According to r2SCAN+rVV10, Cs6Au2HCl3 in C2/m has a volume per atom of 41.4 Å3/atom. According to r2SCAN+rVV10, Se0.42Sb0.28S0.2Ge0.1 glass (remark: a learned potential made the glass) has a constant-volume specific heat (harmonic approximation, 100 K) of 0.211 J/g·K, a constant-volume specific heat (harmonic approximation, 150 K) of 0.252 J/g·K, a constant-volume specific heat (harmonic approximation, 200 K) of 0.273 J/g·K, a constant-volume specific heat (harmonic approximation, 250 K) of 0.284 J/g·K, a constant-volume specific heat (harmonic approximation, 300 K) of 0.291 J/g·K and a constant-volume specific heat (harmonic approximation, 400 K) of 0.298 J/g·K. At the r2SCAN+D3(BJ) level, ZrPtS2Se2 in P3m1 shows a formation energy of -1.09 eV per atom. According to r2SCAN+rVV10 shifted to the HSE06 gap, SnTe in Pnma has a computed energy difference ΔE (absorption onset minus band gap) of 0.69 eV, an energy at which direct absorption first reaches 10 per micrometre of 1.49 eV, a direct optical absorption coefficient α at λ = 589 nm of 49 per μm and an ideal solar cell efficiency for a 0.5 μm thick absorber with direct absorption only of 8.0 %. According to r2SCAN+rVV10, a Bi4Te3(10-14)/cubic CdSe(111)A stack has a work of interfacial separation of 0.453 J/m2, a minimum distance across the interface d_min of 2.96 Å and a dipole-induced potential shift at the interface of -0.143 eV. According to r2SCAN, B2SeS2 in I41md has a principal component of the electric field gradient at the sulfur site of -12.6 ×10²¹ V/m², a ηQ(S) of 0.04, a S quadrupolar coupling magnitude of 21.2 MHz and a highest-frequency S NQR line of 10.6 MHz. At the r2SCAN level, Y8As3PS3 in R-3m shows a density of states at the Fermi level of 0.44 per eV per atom. According to r2SCAN, Nb4Mo11B20 in Immm has a formation energy of -0.58 eV per atom. At the r2SCAN level, LaBi10AuTa4O28 in P1 shows a volume per atom of 14.8 Å3/atom. According to r2SCAN+U and PBEsol+U, SrFeIrO6 in P312 has a maximum thickness-shear electromechanical coupling coefficient k² of 1.9 %, a maximum effective transverse piezoelectric coefficient e31,f of 0.60 C/m2 and a largest energy harvesting figure of merit e31,f²/ε of 1.3 GPa. According to HSE06, GaAlB2P4 in Amm2 (-3% biaxial strain in the (001) plane, other dimensions held) has a computed direct gap Eg,dir of 1.349 eV, an E_strained − E_unstrained of 25.70 meV/atom and an avg. in-plane stress (+ = tension) of -9.295 GPa. At the SevenNet-l3i5 (machine-learned potential) level, LaIn2 in Cmmm shows a polycrystalline shear modulus in the Voigt-Reuss-Hill approximation of 11.28 GPa, an E_VRH of 30.93 GPa, an elastic constant C11 of 67.10 GPa, an elastic constant C12 of 46.32 GPa, an elastic constant C13 of 36.19 GPa and an elastic constant C33 of 34.73 GPa. At the r2SCAN with the coupling to phonons level, La4Mg in I4/m (spin-orbit: if heavy) shows a γ (r2SCAN, with SOC correction if any) of 40.63 mJ/(mol K²). At the vdW-DF2 level, CaGeO3 perovskite in Pnma shows a computed energy band gap of 1.65 eV. At the r2SCAN level, Sr3Ga3Ge2TaO14 in P321 (at 300 K) shows a lattice thermal conductivity along the a axis of 1.4 W/m-K, a lattice thermal conductivity κl in the b direction of 1.4 W/m-K and a c-axis phonon thermal conductivity kph of 2.2 W/m-K. At the HSE06+BSE level, CaGeC2O6 in R-3 (on the lattice of CaSnC2O6) shows an Eb (lowest direct exciton) of 1.104 eV, a photon energy of the first optically allowed exciton resonance of 4.242 eV, a strong-absorption onset (α = 10 μm⁻¹) of 4.023 eV, a spectral reflectance at 589 nm of 11.70 % and a RI at 589 nm of 2.040. According to HSE06, Sr4Ga2O6Te in I4/mmm has a computed energy band gap of 0.88 eV. At the RPBE level, La2AgSi3(1 1 1) in Fmmm shows a NH adsorption energy (RPBE) of -0.61 eV, a NH2 adsorption energy (RPBE) of -0.40 eV and an E_ads(NH) − E_ads(NH2) (RPBE) of -0.21 eV. At the r2SCAN+U level, Ca3LuTi4O12 in Pm shows a per-atom electron population of the occupied Lu(5d) states of 1.1, a DOS-weighted average of E − EF over occupied Lu 5d states of -6.08 eV, a per-atom electron population of the occupied Lu(4f) states of 14, a DOS-weighted average of E − EF over occupied Lu 4f states of -5.37 eV, a per-atom electron population of the occupied Ti(3d) states of 2.0 and a DOS-weighted average of E − EF over occupied Ti 3d states of -5.99 eV. At the HSE06 level, antisite P on the Zn sublattice in Sr2ZnP2 in Cmc21 (remark: further charges may be stable) shows an E(3+/+) - E_VBM of 0.13 eV, an E_CBM - E(3+/+) of 1.42 eV, an E(+/−) - E_VBM of 0.65 eV, an E_CBM - E(+/−) of 0.89 eV, an E(−/3−) - E_VBM of 1.43 eV and an E_CBM - E(−/3−) of 0.12 eV. According to r2SCAN, ScNbO4 in C2/m has a computed energy band gap of 3.75 eV. When ScNbO4 (monoclinic wolframite-type, P2/c) is measured, the band gap is 4.8 eV (powder, UV-vis diffuse reflectance). According to r2SCAN, HfTi5C4 in P3m1 (at 12 GPa) has a volume strain εV of -6.826 %. At the LDA level, Mg2Si in P4/nmm (remark: doubtful: it includes the strain energy of another functional's geometry) shows a formation energy of -0.08 eV per atom. When Mg2Si (Fm-3m) is measured, the formation enthalpy is -67 kJ/mol. At the r2SCAN+rVV10 level, Hg3Tl6Se2S in C2/m shows a DOS-weighted average of E − EF over occupied Se 4p states of -2.72 eV, a per-atom electron population of the occupied S(3p) states of 4.6 and a DOS-weighted average of E − EF over occupied S 3p states of -2.97 eV. At the r2SCAN level, PdCr2S4 in Fd-3m shows a Fermi-level DOS projected onto Pd 4d orbitals (per eV per Pd atom) of 0.90, a Fermi-level DOS projected onto Cr 3d orbitals (per eV per Cr atom) of 0.32 and a Fermi-level DOS projected onto S 3p orbitals (per eV per S atom) of 0.32. According to PET-OMat-S (machine-learned potential), TiCuAl5 in P4/mmm has a polycrystalline shear modulus in the Voigt-Reuss-Hill approximation of 43.10 GPa, an E_VRH of 112.2 GPa, an elastic constant C11 of 161.2 GPa, an elastic constant C12 of 30.31 GPa, an elastic constant C13 of 82.51 GPa and an elastic constant C33 of 143.7 GPa. According to r2SCAN, a TaGe2 contact to Si(110) has an areal energy density of the interface of 0.91 J/m2. At the LDA level, Ti4WPd3 in P4/mmm shows a computed energy band gap of 0.00 eV. According to r2SCAN+rVV10, C9H18N4O5 in P21 has an effective hole mass parallel to a of 0.96 m₀. According to r2SCAN, YSc3S6 in P21/m has a per-atom electron population of the occupied Y(4d) states of 1.8, a per-atom electron population of the occupied Sc(3d) states of 1.6, a per-atom electron population of the occupied S(3p) states of 4.8 and a S 3p-band center vs. VBM (occupied states) of -2.61 eV. At the LAK level, Mg2Ti2Ir2InAl in P-4m2 (+1% biaxial strain in the (001) plane) shows a strong-absorption onset (α = 10 μm⁻¹) of 1.601 eV, a spectral reflectance at 589 nm of 57.15 %, a RI at 589 nm of 5.819, a k (589 nm) of 2.797, a RI at 193 nm of 1.444 and a k (193 nm) of 2.355. According to r2SCAN, Sc4Ru2GaSn in R-3m has a density of states at the Fermi level of 0.46 per eV per atom.